{"formula": "Mn3Au5", "sg": "P4/mmm", "xc": "r2SCAN", "volume [Å³/atom]": 17}
{"formula": "B5P2AsSb2", "sg": "R3m", "case": "R3m order with 0% unlike pairs", "xc": "PET-OMAD-S (machine-learned potential)", "volume [Å³/atom]": 14}
{"formula": "Ag2Ga2S3Te", "sg": "C2", "case": "-0.75% biaxial strain in the (010) plane", "xc": "PET-OMat-S (machine-learned potential)", "volume [Å³/atom]": 24}
{"formula": "Ho(C2O4)F·4H2O", "sg": "C2/c", "xc": "r2SCAN+rVV10", "volume [Å³/atom]": 10}
{"formula": "Co3Ni12Al", "sg": "P4/mmm", "xc": "r2SCAN", "volume [Å³/atom]": 11}
{"formula": "Ba2Ir2Zn", "sg": "R-3m", "xc": "r2SCAN+rVV10", "volume [Å³/atom]": 33}
{"formula": "NaNp2F8", "sg": "C2/m", "xc": "r2SCAN", "volume [Å³/atom]": 13}
{"formula": "C6H9NO3", "sg": "Pca21", "xc": "r2SCAN+rVV10", "volume [Å³/atom]": 9}
{"formula": "BaSnV2O8", "sg": "P-3", "xc": "r2SCAN", "volume [Å³/atom]": 16}
{"formula": "Ti2SiC", "sg": "P4/mmm", "case": "+0.5% uniaxial strain along [100]", "xc": "LDA", "volume [Å³/atom]": 13}
{"formula": "Ti5MoC6", "sg": "C2/m", "xc": "r2SCAN", "volume [Å³/atom]": 10}
{"formula": "AgBiCl4", "sg": "C2/c", "xc": "r2SCAN+rVV10", "volume [Å³/atom]": 28}
{"formula": "AgAuZnCl4", "sg": "I-4", "xc": "PBEsol", "volume [Å³/atom]": 26}
{"formula": "HgCN2", "sg": "P21/c", "case": "-1.5% biaxial strain in the (010) plane", "measured": "unstrained HgCN2 (P21/c): volume 15.25 Å³/atom (diffraction)", "xc": "rVV10", "volume [Å³/atom]": 15}
{"formula": "Cr4Ti5SiO18", "sg": "P-1", "xc": "r2SCAN+U", "volume [Å³/atom]": 10}
{"formula": "Ag2ZnSnS4", "sg": "I-42m", "case": "-1% biaxial strain in the (110) plane", "xc": "LDA", "volume [Å³/atom]": 21}
{"formula": "TaVO5", "sg": "C2/c", "case": "randomly substituted solid solution", "xc": "r2SCAN", "volume [Å³/atom]": 11}
{"formula": "H4SnNI3", "sg": "R3", "xc": "r2SCAN", "volume [Å³/atom]": 28}
{"formula": "ZnHgIn2F10", "sg": "P-1", "xc": "SevenNet-0 (machine-learned potential)", "volume [Å³/atom]": 16}
{"formula": "Ba3PdTe2O9", "sg": "P-3m1", "xc": "r2SCAN", "volume [Å³/atom]": 15}
{"formula": "Sr2Np2N5", "sg": "Ima2", "xc": "r2SCAN", "volume [Å³/atom]": 17}
{"formula": "K2NiF4-type Ca2SiO4", "sg": "I4/mmm", "measured": "Ca2SiO4 (P21/c): volume 12.38 Å³/atom (diffraction)", "xc": "r2SCAN", "volume [Å³/atom]": 11}
{"formula": "CdMnS2", "sg": "R3m", "xc": "SevenNet-0+D3(BJ) (machine-learned potential)", "remark": "not the ground state", "volume [Å³/atom]": 23}
{"formula": "ScTiAu2", "sg": "Pmm2", "case": "1 + 1 superlattice", "xc": "AM05", "volume [Å³/atom]": 17}